formula & symmetry & system & theory & remark & result & experiment \\
\hline
Nb$_{2}$C & P$\bar{3}$m1, no. 164 & - & SevenNet-0 (machine-learned potential) & - & polycrystalline shear modulus in the Voigt-Reuss-Hill approximation 60.22 GPa; Hill Young's modulus E$_{H}$ 165.0 GPa; second-order elastic constant C$_{11}$ 322.2 GPa; second-order elastic constant C$_{12}$ 150.7 GPa; second-order elastic constant C$_{13}$ 159.9 GPa; second-order elastic constant C$_{33}$ 323.5 GPa & - \\
CsCoMnF$_{6}$ & C2/m, no. 12 & - & r2SCAN+U & - & crystal density 4.21 g cm⁻³ & - \\
FePtPdNi & Pmmm, no. 47 & +2.4% biaxial strain in (010), no Poisson relaxation & PBE & - & average DOS within approximately ±0.2 eV of the Fermi level 0.888 states/eV per atom; spin polarisation of the electronic states near the Fermi level -57.08 %; highest spin moment of any atom 3.235 μ_B; average of the two in-plane principal stresses (tension taken as positive) 8.730 GPa & - \\
cotunnite-type BaCl$_{2}$ & - & - & r2SCAN0 & - & calculated bandgap 7.38 eV & - \\
K2Be2AsSb & P-6m2 & - & PET-OMAD-S (machine-learned potential) & - & lowest zone-centre optic mode frequency (negative when imaginary) 52.72 cm^-1 & - \\
MnAgF3 & #167 & - & r2SCAN & - & crystal density 5.42 g cm⁻³; ΔE vs. competing phases 73 meV atom⁻¹; crystal binding energy relative to isolated atoms 3.95 eV/atom & - \\
Fe$_{2}$O$_{3}$ & I4$_{1}$/amd, no. 141 & - & r2SCAN+U & - & maximum local moment m$_{max}$ 3.91 μ_B; magnetisation μ$_{0M}$ 1.04 T; energy advantage of parallel spin alignment over the best alternative arrangement -168 meV per magnetic atom & Fe2O3 (cubic spinel, Fd-3m): saturation magnetisation = 0.503 T (approximate, acicular particles); Fe2O3 (α, corundum, R-3c): ordered moment = 5 μB (for Fe, approximate, neutron diffraction) \\
Cs2ZnBrF3 & P4mm & - & r2SCAN+rVV10 & - & formation enthalpy -2.53 eV/atom & - \\
Mg2Al2SbSe5 & P-3m1 & - & r2SCAN+rVV10 & - & crystal density 4.19 g cm⁻³; ΔE vs. competing phases 31 meV atom⁻¹; crystal binding energy relative to isolated atoms 3.81 eV/atom & - \\
K$_{2}$ThSb$_{2}$ & P$\bar{3}$m1, no. 164 & - & r2SCAN+rVV10 & - & formation enthalpy -0.73 eV/atom & - \\
Cs2Pt & P63/mmc & (0001) surface & PBE & - & specific surface energy 0.11 J/m² & - \\
KTiSe$_{2}$ & R$\bar{3}$m, no. 166 & - & PBE & - & formation enthalpy -1.19 eV/atom & - \\
Y$_{2}$AsI$_{2}$ & P$\bar{3}$m1, no. 164 & - & PBEsol & - & electron–phonon coupling constant times mean square phonon energy 61 meV²; logarithmic average phonon frequency ω$_{log}$ 14.5 meV & - \\
Rb$_{2}$ZnSnS$_{4}$ & I$\bar{4}$, no. 82 & - & PBEsol & - & calculated bandgap 1.90 eV & - \\
AlSnO(BO$_{3}$) & Pnma, no. 62 & - & HSE06 & - & calculated bandgap 3.52 eV & band gap = 3.73 eV (powder, UV/Vis diffuse reflectance) \\
Ni$_{3}$Ti$_{2}$S$_{2}$ & R$\bar{3}$m, no. 166 & - & RPBE & doubtful: it includes the strain energy of another functional's geometry & formation enthalpy -0.34 eV/atom & - \\
zinc-blende GaAs & - & - & HSE06 & - & calculated bandgap 1.42 eV & band gap = 1.43 eV (zincblende) \\
WS$_{4}$ & Cm, no. 8 & - & r2SCAN+rVV10 & - & formation enthalpy -0.50 eV/atom & - \\
NaTl2LuF6 & I4/m & - & HSE06 & - & total magnetic moment per atom 0.00 μB/atom & - \\
ScCrN2 & R-3m & - & r2SCAN+rVV10 & - & V/N 9.9 Å³/atom & - \\
Ba2PtZnP2 & P-6m2 & - & r2SCAN & - & maximum local moment m$_{max}$ 0.03 μ_B; magnetisation μ$_{0M}$ 0.03 T; spin polarization ratio at the Fermi energy (absolute value) 29 % & - \\
Cs$_{5}$Pb$_{3}$F$_{11}$ & Ima2, no. 46 & - & HSE06 & - & calculated bandgap 5.03 eV & - \\
ε-Ti$_{2}$N & P4$_{2}$/mnm, no. 136 & under uniaxial strain of +2.4% in the [110] direction, other dimensions fixed & PBEsol & - & resistivity ρ at 300 K 24.3 μΩ·cm & - \\
GaAsO$_{3}$ & P2$_{1}$, no. 4 & - & r2SCAN & - & clamped-ion permittivity ε$_{∞}$ computed with the r2SCAN functional 3.67 & - \\